DFT results

| formula | space group | system | method | remark | result | experiment |
|---|---|---|---|---|---|---|
| LuCu2Si2 | No. 139 | - | r²SCAN | - | vibrational entropy (50 K) 13.0 J/(mol K); vibrational entropy (100 K) 46.0 J/(mol K); vibrational entropy (200 K) 104.0 J/(mol K); vibrational entropy (298 K) 146.5 J/(mol K); vibrational entropy (600 K) 229.0 J/(mol K); vibrational entropy (1000 K) 291.5 J/(mol K) | - |
| RaSr3Pd2O4F4 | No. 99 | - | r²SCAN | - | energy above hull 73 meV/atom; cohesive energy 4.93 eV/atom; states at Fermi level 0.23 per eV per atom; unenhanced Sommerfeld coefficient 7.4 mJ/(mol K²); density 6.31 g/cm³; formation energy with spin-orbit coupling -2.792 eV/atom | - |
| Rb2MgU2S6 | No. 12 | - | r2SCAN+rVV10 | - | energy above hull 26 meV/atom; cohesive energy 4.80 eV/atom; states at Fermi level 0.20 per eV per atom; unenhanced Sommerfeld coefficient 5.2 mJ/(mol K²); density 4.56 g/cm³; formation energy with spin-orbit coupling -1.720 eV/atom | - |
| PtAg2Zn3 | No. 65 | - | r²SCAN | - | energy above hull 63 meV/atom; cohesive energy 2.87 eV/atom; states at Fermi level 0.29 per eV per atom; unenhanced Sommerfeld coefficient 4.02 mJ/(mol K²); density 11.11 g/cm³; formation energy with spin-orbit coupling -0.218 eV/atom | - |
| MnP-type palladium monogermanide (PdGe) | No. 62 | - | PBEsol+DMFT | - | electronic heat capacity coefficient γ 1.082 mJ/(mol K²) | - |
| Ni3InSn2 | P6/mmm | - | r2SCAN, harmonic | - | ratio of the lowest phonon gap's upper edge to its lower (1 if there is no gap) by r2SCAN 1; zero-point energy by r2SCAN 28.7 meV per atom; vibrational entropy at 298 K by r2SCAN 208.8 J/(mol K) | - |
| Ca2ScVO6 | P21/c | - | r²SCAN | - | vibrational entropy (50 K) 8 J/(mol K); vibrational entropy (100 K) 40 J/(mol K); vibrational entropy (200 K) 120 J/(mol K); vibrational entropy (298 K) 191 J/(mol K); vibrational entropy (600 K) 343 J/(mol K); vibrational entropy (1000 K) 465 J/(mol K) | - |
| melt-quenched amorphous Si-P-O (cation ratio Si:P = 83:17) | - | - | r2SCAN+rVV10 | a learned potential made the glass | vibrational entropy at 300 K 1.71 k_B per atom; zero-point energy 105 meV/atom | - |
| ZnRh2Te4 | No. 227 | - | r2SCAN+rVV10 | - | vibrational entropy (50 K) 28.0 J/(mol K); vibrational entropy (100 K) 90.3 J/(mol K); vibrational entropy (200 K) 189.0 J/(mol K); vibrational entropy (298 K) 254.1 J/(mol K); vibrational entropy (600 K) 373.1 J/(mol K); vibrational entropy (1000 K) 462.0 J/(mol K) | - |
| TiTa2C3 | No. 71 | - | r²SCAN | - | energy above hull 0.0 meV/atom; cohesive energy 8.09 eV/atom; states at Fermi level 0.29 per eV per atom; unenhanced Sommerfeld coefficient 4.08 mJ/(mol K²); density 11.42 g/cm³; formation energy with spin-orbit coupling -0.844 eV/atom | - |
| Sr2MgGa2As4 | No. 12 | - | r²SCAN | - | energy above hull 109 meV/atom; cohesive energy 3.34 eV/atom; states at Fermi level 0.03 per eV per atom; unenhanced Sommerfeld coefficient 0.72 mJ/(mol K²); density 4.90 g/cm³ | - |
| Hg2GeSiP4 | No. 82 | - | r²SCAN | - | vibrational entropy (50 K) 43.2 J/(mol K); vibrational entropy (100 K) 94.4 J/(mol K); vibrational entropy (200 K) 181.6 J/(mol K); vibrational entropy (298 K) 247.2 J/(mol K); vibrational entropy (600 K) 377.6 J/(mol K); vibrational entropy (1000 K) 476.8 J/(mol K) | - |
| LaPt3Se4 | Pm-3n | - | r2SCAN, quasi-harmonic to first order, at constant pressure, with the electrons' part, if any | - | heat capacity at constant pressure at 300 K by r2SCAN 194.4 J/(mol K) | - |
| Sr3Tl2Pb | Cmmm | - | r²SCAN | - | energy above hull 22 meV/atom; cohesive energy 2.63 eV/atom; states at Fermi level 0.51 per eV per atom; unenhanced Sommerfeld coefficient 7.20 mJ/(mol K²); density 7.17 g/cm³; formation energy with spin-orbit coupling -0.623 eV/atom | - |
| BaAlSi5O2N7 | No. 1 | - | r²SCAN | - | vibrational entropy (50 K) 16 J/(mol K); vibrational entropy (100 K) 51 J/(mol K); vibrational entropy (200 K) 131 J/(mol K); vibrational entropy (298 K) 211 J/(mol K); vibrational entropy (600 K) 413 J/(mol K); vibrational entropy (1000 K) 595 J/(mol K) | - |
| Fe2NiZn | No. 99 | - | r²SCAN | - | energy above hull 76 meV/atom; cohesive energy 3.92 eV/atom; states at Fermi level 0.56 per eV per atom; unenhanced Sommerfeld coefficient 5.28 mJ/(mol K²); density 8.25 g/cm³ | - |
| FePdS2 | No. 187 | -3% [0001] uniaxial strain, lateral dimensions fixed | PBEsol+DMFT | - | electronic heat capacity coefficient γ 10.244 mJ/(mol K²) | - |
| D022 NbAl3 | I4/mmm | - | r²SCAN | - | energy above hull 0.0 meV/atom; cohesive energy 4.78 eV/atom; states at Fermi level 0.13 per eV per atom; unenhanced Sommerfeld coefficient 1.24 mJ/(mol K²); density 4.58 g/cm³ | NbAl3 (tetragonal, I4/mmm): density 4.46 g/cm³ (theoretical density) |
| Ca2Mg2In2N | No. 141 | - | r²SCAN | - | energy above hull 42 meV/atom; cohesive energy 3.08 eV/atom; states at Fermi level 0.21 per eV per atom; unenhanced Sommerfeld coefficient 3.50 mJ/(mol K²); density 4.12 g/cm³ | - |
| Mn3Ge | Pmmn | - | r²SCAN | - | energy above hull 24 meV/atom; states at Fermi level 0.54 per eV per atom; unenhanced Sommerfeld coefficient 5.08 mJ/(mol K²); density 7.23 g/cm³ | Mn3Ge (phase not stated): Sommerfeld coefficient 22.48 mJ/(mol K²) (single crystal, fit over 2-15 K, low-temperature specific heat) |
| BaHg4 | I4/mmm | - | r²SCAN | - | energy above hull 0.0 meV/atom; cohesive energy 1.22 eV/atom; states at Fermi level 0.41 per eV per atom; unenhanced Sommerfeld coefficient 4.80 mJ/(mol K²); density 10.86 g/cm³; formation energy with spin-orbit coupling -0.464 eV/atom | - |
| NbFeRuAl | No. 216 | - | r²SCAN | - | vibrational entropy (50 K) 2.8 J/(mol K); vibrational entropy (100 K) 19.6 J/(mol K); vibrational entropy (200 K) 62.4 J/(mol K); vibrational entropy (298 K) 95.6 J/(mol K); vibrational entropy (600 K) 161.2 J/(mol K); vibrational entropy (1000 K) 211.2 J/(mol K) | - |
| V12IrPt3 | No. 47 | - | r²SCAN | - | energy above hull 3 meV/atom; cohesive energy 5.52 eV/atom; states at Fermi level 1.06 per eV per atom; unenhanced Sommerfeld coefficient 39.8 mJ/(mol K²); density 10.55 g/cm³; formation energy with spin-orbit coupling -0.517 eV/atom | - |
| MnAlTaO5 | No. 2 | - | a learned potential, harmonic, on a structure that the potential relaxed and DFT didn't | - | ratio of the lowest phonon gap's upper edge to its lower (1 if there is no gap) by a learned potential 1.04; zero-point energy by a learned potential 72.9 meV per atom; vibrational entropy at 298 K by a learned potential 154.4 J/(mol K) | - |
| Ta2Re4Mo | No. 12 | - | PBEsol+DMFT | - | electronic heat capacity coefficient γ 12.439 mJ/(mol K²) | - |
| Mg2CdZn2S5 | No. 119 | - | r²SCAN | - | isochoric heat capacity (50 K) 58 J/(mol K); isochoric heat capacity (100 K) 124 J/(mol K); isochoric heat capacity (200 K) 198 J/(mol K); isochoric heat capacity (298 K) 224 J/(mol K); isochoric heat capacity (600 K) 243 J/(mol K); isochoric heat capacity (1000 K) 247 J/(mol K) | - |
| K4ZnSeS2 | No. 2 | - | r2SCAN, quasi-harmonic to first order, at constant pressure, with the electrons' part, if any | - | heat capacity at constant pressure at 300 K by r2SCAN 196.8 J/(mol K) | - |
| melt-quenched amorphous silicon aluminum lanthanum oxide (Si0.4Al0.36La0.24O1.7) | - | - | r2SCAN+rVV10 | a learned potential made the glass | vibrational entropy at 300 K 2.01 k_B per atom; zero-point energy 88.0 meV/atom | - |
| Fe2BP3O12 | No. 176 | - | r2SCAN+U | - | vibrational entropy (50 K) 14 J/(mol K); vibrational entropy (100 K) 61 J/(mol K); vibrational entropy (200 K) 167 J/(mol K); vibrational entropy (298 K) 265 J/(mol K); vibrational entropy (600 K) 497 J/(mol K); vibrational entropy (1000 K) 700 J/(mol K) | - |
| Ca2MgSn9 | No. 123 | - | r²SCAN | - | energy above hull 107 meV/atom; cohesive energy 3.13 eV/atom; states at Fermi level 0.34 per eV per atom; unenhanced Sommerfeld coefficient 9.6 mJ/(mol K²); density 6.18 g/cm³; formation energy with spin-orbit coupling -0.197 eV/atom | - |
| sodium metagermanate (Na2GeO3) | No. 36 | - | r²SCAN | - | vibrational entropy (50 K) 7.8 J/(mol K); vibrational entropy (100 K) 31.8 J/(mol K); vibrational entropy (200 K) 85.2 J/(mol K); vibrational entropy (298 K) 127.8 J/(mol K); vibrational entropy (600 K) 219.0 J/(mol K); vibrational entropy (1000 K) 291.6 J/(mol K) | - |
| Cu3Au | No. 59 | - | r²SCAN | - | energy above hull 12 meV/atom; cohesive energy 3.81 eV/atom; states at Fermi level 0.29 per eV per atom; unenhanced Sommerfeld coefficient 2.72 mJ/(mol K²); density 12.35 g/cm³; formation energy with spin-orbit coupling -0.042 eV/atom | Cu3Au (Pm-3m): formation enthalpy -29 kJ/mol (320 K); Cu3Au (Fm-3m): Sommerfeld coefficient 2.72 mJ/(mol K²) (disordered) |